DFT results

## rhombohedral LaKTe2 in No. 166
HSE results
atomic volume: 39.3 Å^3/atom
measured: volume 38.36 Å³/atom (diffraction)

## rutile magnesium fluoride
PBEsol+D3 results
atomic volume: 11.1 Å^3/atom
measured: volume 10.73 Å³/atom (diffraction)

## CuC4N3 in P-1
r2SCAN+D4 results
atomic volume: 13.7 Å^3/atom

## cubic thorium disulfide in No. 225
r²SCAN results
atomic volume: 24.8 Å^3/atom
measured: ThS2 (Pnma): volume 22.25 Å³/atom (diffraction)

## rhombohedral ZnK4AsP in No. 160
GGA-PBEsol results
atomic volume: 34.5 Å^3/atom

## tetragonal Ag2KSiTe4 in No. 121
r²SCAN results
atomic volume: 31.4 Å^3/atom

## orthorhombic AlTm2O4Br in No. 63
GGA-PBE results
atomic volume: 14.4 Å^3/atom

## rhombohedral GeSi4C5 in No. 160
GGA-PBEsol results
atomic volume: 10.7 Å^3/atom

## CsCl-type TlMg
r²SCAN results
atomic volume: 23.9 Å^3/atom
measured: volume 23.88 Å³/atom (diffraction)

## hexagonal TaHfC2 in No. 187
optB88-vdW results
atomic volume: 14.0 Å^3/atom

## orthorhombic WFe2O6 in No. 43
r2SCAN+U results
atomic volume: 11.6 Å^3/atom
measured: WFe2O6 (Pbcn): volume 10.59 Å³/atom (diffraction)

## half-Heusler NiZrSi
r²SCAN results
atomic volume: 16.2 Å^3/atom